DFT results

According to optB88-vdW, Zn3Rh4P [I4/mmm] has a calculated band gap E_g of 0.00 eV.
At the r²SCAN+rVV10 level, a BAs(110) (F-43m)/PtP2(110) (Pa-3) stack shows a separation work of 2.17 J/m^2, a shortest interatomic distance across the interface of 1.96 Å and an interface dipole of 0.06 eV.
At the r2SCAN meta-GGA level, SnRuCa [P4/nmm] shows a reflection dip wavelength λ_dip of 540 nm and a reflectivity at the dip wavelength of 39 %.
At the r2SCAN meta-GGA level, Na2S4O6·2H2O [C2] shows an enthalpy of formation of -1.29 eV per atom. In experiments on Na2S4O6(H2O)2 (phase not stated), the formation enthalpy is -550 kcal/mol (298 K).
According to HSE06 hybrid DFT, Ru2VNbSb2 [Pm] has a calculated minimum direct energy gap of 1.25 eV, a calculated E_gap with SO coupling of 1.01 eV and a calculated lowest direct bandgap including spin-orbit interaction of 1.24 eV.
At the r²SCAN+U level, Nb2Cr3Fe3Li4O16 [Cm] shows an enthalpy of formation of -2.37 eV per atom.
According to a dielectric-dependent hybrid + SOC, the YAl0.25Lu0.75O3/Sr0.5Pb0.5TiO3 heterojunction (substrate: NdScO3(001)) has a hole barrier from the first layer into the second layer of -0.653 eV, a calculated E_g(first layer) of 6.266 eV and a calculated E_g(second layer) of 2.633 eV.
At the MACE-MPA-0 (machine-learned potential) level, RuTiO3 [R-3] (remark: doubtful: it relaxed to a cell whose proportions differ from the given one's by over 8%) shows an average volume per atom of 10.7 Å3/atom.
According to r²SCAN with HSE06 band edges, thulium replacing cerium in ceria (cerium(IV) oxide) (in the growth that favours it most) (remark: further charges may be stable) has a defect formation energy at the valence band maximum (q = -1) of 2.44 eV.
At the HSEsol+SOC level, Cd3ZnSTe3 [Cm] shows an orientationally averaged effective hole mass (harmonic average) of 0.220 m₀ and a mixing energy relative to Zn4STe3 and Cd4STe3 in the I-42m structure of 3.300 meV/atom.
At the vdW-DF-cx level, SrAsH [R3m] (-1.5% biaxial strain in the (0001) plane) shows an effective mass of electrons of 0.33 m₀.
According to HSE06 hybrid DFT, titania (TiO2) [P321] has an average volume per atom of 10.1 Å3/atom. When TiO2 (P42/mnm) is measured, the volume is 10.41 Å³/atom (diffraction).
At the r2SCAN meta-GGA level, gadolinium nickel borocarbide (GdNi2B2C) [I4/mmm] shows a volume dependence of the magnetic moment, ∂ln m/∂ln V of 0.09 and a B of 190 GPa.
According to HSE06 hybrid DFT, PaBi3Ca2Sr2O12 [P1] has a calculated minimum direct energy gap of 1.58 eV, a crystal density of 7.12 g/cm^3 and a decomposition energy (negative if stable) of 48 meV/atom.
At the r²SCAN+rVV10 level, CuSbTe [C2/m] shows a shear modulus G of 13 GPa and a Young's modulus of 33 GPa.
At the r2SCAN meta-GGA level, the AlSc2YC (1 0 0) surface [P4/mmm] (ScAl termination above YScC) shows a WF of 3.20 eV.